DFT results

compound; symmetry; system; functional; remark; result; experiment
Ba2In2O5; #121; -; GGA-PBEsol; -; static dielectric constant 16.2; -
BaTi2F10; #15; -; r²SCAN; -; static dielectric constant 10.5; -
LiCuAl; Imma; (110) surface; r²SCAN; -; surface energy 1.14 J/m²; -
ε-GaSe; -; chlorine at the selenium position, 2g site at (0, 0, 0.35); r²SCAN+rVV10 with HSE06 band edges; -; "unpaired electrons (charge +1) 0.00; unpaired electrons (charge 0) 1; unpaired electrons (charge -1) 0.00"; -
BiSb7Te12; C2/m; -; r²SCAN + spin-orbit coupling; The undoped crystal's own electrons and holes change the coefficient by 10 μV/K or more up to 10¹⁸ per cm³ at 300 K, up to 10¹⁹ at 600 K and up to 10²⁰ at 900 K, and the second set's often at heavier doping and lower temperature too. Those values hang on the gap, and on giving electrons and holes the same relaxation time. r2SCAN usually makes a gap too narrow. In the DFT code and without spin-orbit coupling, HSE06 gives these bands a gap of 0.48 eV; "undoped Seebeck coefficient (300 K) 55 μV/K; undoped Seebeck coefficient (600 K) 52 μV/K; undoped Seebeck coefficient (900 K) 46 μV/K"; -
C28H34CdN6O10; #2; -; r²SCAN+rVV10; -; "elastic constant (C11) 27.5 GPa; elastic constant (C12) 16.1 GPa; elastic constant (C13) 14.5 GPa; elastic constant (C22) 32.2 GPa; elastic constant (C23) 19.9 GPa; elastic constant (C33) 26.1 GPa"; -
C7H8N6O2S; #2; -; r²SCAN+rVV10; -; "mean Bader charge (C) 0.61 e; mean Bader charge (H) 0.21 e; mean Bader charge (O) -0.51 e; mean Bader charge (N) -0.86 e; mean Bader charge (S) 0.25 e"; -
PaPuS4; #123; -; r²SCAN; -; "site moments (Pa) 0.18 μB; site moments (Pu) 4.69 μB; site moments (S) -0.05 μB"; -
RbPd2F5; #74; -; r²SCAN and HSE06; -; static dielectric constant 6.3; -
C12H18N2O4; #4; -; HSE; -; "calculated least direct gap 5.52 eV; calculated band gap with spin-orbit coupling 5.47 eV"; -
Be2Hf; P6/mmm; -; r²SCAN; -; "lattice constant a 3.778 Å; lattice constant c 3.169 Å; density 8.330 g/cm³; mean distance to the nearest neighbour 2.353 Å; shortest distance between two atoms 2.181 Å"; a = 3.788, c = 3.168 Å (AlB2 type), density 8.322 g/cm³ (X-ray density)
Pt9Cu2Zn; #123; -; r²SCAN; -; "permittivity at 633 nm (ε1) -19; permittivity at 633 nm (ε2) 23"; -
Hf3InO; Cmcm; -; r²SCAN; -; formation energy -1.18 eV per atom; -
Fe3CoB4; #6; -; r²SCAN; -; formation energy -0.24 eV per atom; -
GeB4O7; #31; hole transport; HSE06 + spin-orbit coupling; -; "Seebeck coefficient at 300 K (doping 1e+18 per cm³) 582 μV/K; Seebeck coefficient at 300 K (doping 1e+19 per cm³) 385 μV/K; Seebeck coefficient at 300 K (doping 1e+20 per cm³) 201 μV/K; Seebeck coefficient at 300 K (doping 1e+21 per cm³) 85 μV/K"; -
Co3TeO8; #186; -; r²SCAN+U; -; "mean Bader charge (Co) 1.57 e; mean Bader charge (Te) 3.35 e; mean Bader charge (O) -1.01 e"; -
YTiS3; #62; -; r²SCAN; -; bulk modulus 86 GPa; -
4H-ZnS; -; +2.4% axial strain along [11-20] at fixed cross-section; LDA; -; "energy relative to the unstrained cell 4.389 meV/atom; uniaxial stress, positive in tension 3.032 GPa"; -
La2Sc3Pt4; #14; -; r²SCAN; -; "nearest neighbours (Sc–Pt) 2.73 Å; nearest neighbours (La–Pt) 2.99 Å"; -
chalcopyrite CuAlS2; -; at 2 gigapascals; GGA-PBEsol; -; volume 17.7 Å³ per atom; CuAlS2 (I-42d) at ambient pressure: volume 18.38 Å³/atom (diffraction)
Ag3SO4F; P-43m; -1% uniaxial strain along [110]; HSE; -; lowest optical phonon at the zone centre (negative if imaginary) 41.66 cm⁻¹; -
TaFeRu2; Fm-3m; 99Ru Mössbauer spectrum; r²SCAN; -; "isomer shift against Ru metal (Ru) -0.14 mm/s; quadrupole coupling (Ru) 0.00 mm/s"; -
Zr2Pd2InSb; #122; conduction-band electrons; HSE06 + spin-orbit coupling; -; "highest power factor over relaxation time (300 K) 13 ×10¹⁰ W/(m K² s); highest power factor over relaxation time (600 K) 32 ×10¹⁰ W/(m K² s); highest power factor over relaxation time (900 K) 53 ×10¹⁰ W/(m K² s)"; -
HfTe5(010) [Cmcm] with an Au(111) [Fm-3m] overlayer; -; -; r²SCAN+rVV10; -; "work of separation 0.651 J/m²; shortest distance across 2.69 Å; contact potential 0.657 eV"; -